Calculated properties

Calculations on CaLaBiFeO6 (space group Pc, monoclinic) with r²SCAN+U yield a net magnetic moment of 0.41 μB per atom.
With HSE06 + spin-orbit coupling, we obtain for CB electrons in 3R-molybdenum(IV) selenide (space group R3m, rhombohedral) a highest power factor over relaxation time (300 K) of 29 ×10¹⁰ W/(m K² s), a highest power factor over relaxation time (600 K) of 73 ×10¹⁰ W/(m K² s) and a highest power factor over relaxation time (900 K) of 110 ×10¹⁰ W/(m K² s).
With r²SCAN with HSE06 band edges, we obtain for a Tm(i) center in RbTmO2 (space group R-3m, rhombohedral) (growth conditions giving the lowest defect formation energy) (remark: further charges may be stable) a formation energy with Fermi level in mid gap of 5.47 eV.
With r²SCAN, we obtain for Li3CeNp2S6 (space group C2/m, monoclinic) a volume of 22.0 Å³ per atom.
Calculations on V2ReAl (space group P4_2/mmc, tetragonal) with LAK yield a formation energy of -0.40 eV per atom.
With r²SCAN, we obtain for La4PtGa3 (space group Pmm2) an electrons per atom (filled shells, Ga 4s) of 1.1, a band centre from the Fermi level (filled shells, Ga 4s) of -6.00 eV, an electrons per atom (filled shells, Ga 4p) of 2.2 and a band centre from the Fermi level (filled shells, Ga 4p) of -1.58 eV.
Calculations on SrLa3Fe (space group Pm-3m) with r²SCAN yield a mean spins within spheres (Fe) of 1.77 μB.
Calculations on GaAl3N2P2 (11-20) (space group P3m1, trigonal) (3.5 Å thick) with HISS (remark: doubtful: it includes the strain energy of another functional's geometry) yield a surface energy of 0.41 J/m².
With r²SCAN+U, we obtain for Cr3O5 (space group C2/c, monoclinic) a states at the Fermi level per eV per atom of its element (Cr 3d) of 0.18 and a states at the Fermi level per eV per atom of its element (O 2p) of 0.10.
Calculations on AlCrSe3 (space group Cmc21) with HSE yield a calculated band gap of 1.24 eV.
With r²SCAN + spin-orbit coupling, we obtain for SrAg2Te2 (space group Pnma, orthorhombic) a valence spin splitting of 0.00 meV, a valence spin splitting coefficient α of 0.00 eV Å, a conduction spin splitting of 0.00 meV and a conduction spin splitting coefficient α of 0.00 eV Å.
With r²SCAN, we obtain for Fe4PdAl5 (space group P4/mmm, tetragonal) a field gradient Vzz (Pd) of -2.08 ×10²¹ V/m², a field gradient's asymmetry (Pd) of 0.00, a quadrupole coupling size (Pd) of 33.2 MHz and a highest NQR line (Pd) of 9.95 MHz.
With Boltzmann equation in r²SCAN+rVV10, we obtain for In3SbTe3 (space group Cm, monoclinic) (temperature: 300) a mean lattice thermal conductivity at 300 K by the Boltzmann equation in r2SCAN of 1.69 W/(m K), a lattice thermal conductivity in its worst direction at 300 K by the Boltzmann equation in r2SCAN of 1.12 W/(m K), a ratio of the best direction's lattice thermal conductivity to the worst's at 300 K by the Boltzmann equation in r2SCAN of 2.32, a mean width of the phonons, as a share of their frequency, at 300 K by the Boltzmann equation in r2SCAN of 1.88 % and a share of the lattice thermal conductivity that is tunnelling between modes at 300 K by the Boltzmann equation in r2SCAN of 2.89 %.
With r²SCAN, we obtain for YNiSn3 (space group I4mm, tetragonal) a width of hyperbolic range of 0.00 eV and a mean interband ε2 from 800 to 2500 nm of 49.
With r²SCAN+U, we obtain for Sr5Mn5O13 (space group P4/m, tetragonal) a hole mass (in the ab plane) of 2.0 m_e and a hole mass (along c) of 4.2 m_e.
Calculations on Bi4OTe3IF3 (space group P3m1, trigonal) with r²SCAN+rVV10 yield a density of 7.94 g/cm³, an energy above competing phases of 148 meV/atom and a cohesive energy of 3.16 eV/atom.
With HSE, we obtain for scheelite lutetium vanadate (under biaxial strain of -0.8% in the (001) plane) a volume of 11.4 Å³ per atom. In the lab, unstrained LuVO4 (I41/amd) shows a volume of 12.80 Å³/atom (298 K, diffraction).
With HSE06+D3, we obtain for Cu3PdSbSe5 (space group P2_1/m, monoclinic) a formation energy of -0.23 eV per atom.
Calculations on C10H10N2NaO4ReS2 (space group P-1, triclinic) with r²SCAN+rVV10 yield a mean Bader basin volume (S) of 27.0 Å³.
With r²SCAN+rVV10 with HSE06 band edges, we obtain for a Li(Be) center in Ag2BeSnSe4 (space group I-42m, tetragonal) a unpaired electrons (charge 0) of 1 and a unpaired electrons (charge -1) of 0.00.
Calculations on a V(S) center in Lu5GaS9 (space group P-1, triclinic) (2i site at (0.09, 0.98, 0.81)) with HSE (remark: further charges may be stable) yield a transition level above valence band (+2/+1) of 1.84 eV, a transition level below conduction band (+2/+1) of 0.92 eV, a transition level above valence band (+1/0) of 2.46 eV and a transition level below conduction band (+1/0) of 0.29 eV.
With r²SCAN, we obtain for Th3Au4 (space group R-3, rhombohedral) (remark: metallic, and in good metals electrons carry most of the heat) a bulk over shear modulus of 5.26, a longitudinal sound speed of 3.09 km/s, a transverse sound speed of 1.20 km/s, a mean sound speed of 1.36 km/s, a Debye temperature of 139 K and a minimum lattice thermal conductivity of 0.36 W/(m K).
Calculations on C8H4Cu3N7 (space group C2/c, monoclinic) with r²SCAN+rVV10 shifted to the HSE06 gap yield a refractive index at 589 nm (along a) of 1.84, a refractive index at 589 nm (perpendicular to the ab plane) of 2.20 and a refractive index at 589 nm (along b) of 2.23.
With r²SCAN, we obtain for RuRhZnSn (111) (space group F-43m, cubic) (top layer a half layer of Rh, then Sn) a work function of 4.67 eV.
Calculations on alpha-BaV2(P2O7)2 with HSE yield a sizes of the largest moments within atomic spheres (V) of 1.55 μB.
Calculations on CsNiPS4 (space group I4/mcm, tetragonal) with r²SCAN+rVV10 yield an electron density of states mass of 2.1 m_e, an effective density of conduction states at 300 K of 7.6e+19 per cm³, a distance to the next conduction band of 0.30 eV, a hole mass of 5.2 m_e, a hole density of states mass of 9.3 m_e and an effective density of valence states at 300 K of 7.1e+20 per cm³.
Calculations on magnesium polonide (space group P6_3mc, hexagonal) with strained cells' stresses (r²SCAN+rVV10) yield a longitudinal modulus, as AMSET was given it of 47 GPa.
Calculations on a dilute S impurity in tetragonal iron hemiboride (space group I4/mcm, tetragonal) with r²SCAN (remark: it replaces B; with a chemical potential of -0.73 eV for the replaced atom) yield a heat of solution from its element of 0.93 eV.
Calculations on Ho2Rh3Sn5 (space group Cmc2_1, orthorhombic) with r²SCAN yield an elastic constant (C44) of 37.8 GPa, an elastic constant (C55) of 54.7 GPa and an elastic constant (C66) of 46.6 GPa.
Calculations on Cs2Zn3SiAs4 (space group C222, orthorhombic) with r²SCAN+rVV10 shifted to the HSE06 gap yield a calculated onset above band gap of 1.13 eV, an onset of direct absorption at 10 per μm of 2.70 eV, a direct absorption at 589 nm of 1.8 per μm and an efficiency of an ideal solar cell 0.5 μm thick by direct absorption of 11.7 %.
Calculations on RhTaO4 (space group I41md) with r²SCAN yield a powder d of 43.0 pm/V, a largest d with pump and harmonic polarised alike of 51.5 pm/V and a Miller ratio of 0.151 pm/V.
Calculations on the Li(Ga)-P(N) associate in gallium mononitride with HSE (remark: Li_Ga–P_N(+2) can rearrange into a lower defect; Li_Ga–P_N can rearrange into a lower defect) yield a transition level above valence band (+2/-1) of 1.34 eV and a transition level below conduction band (+2/-1) of 1.86 eV.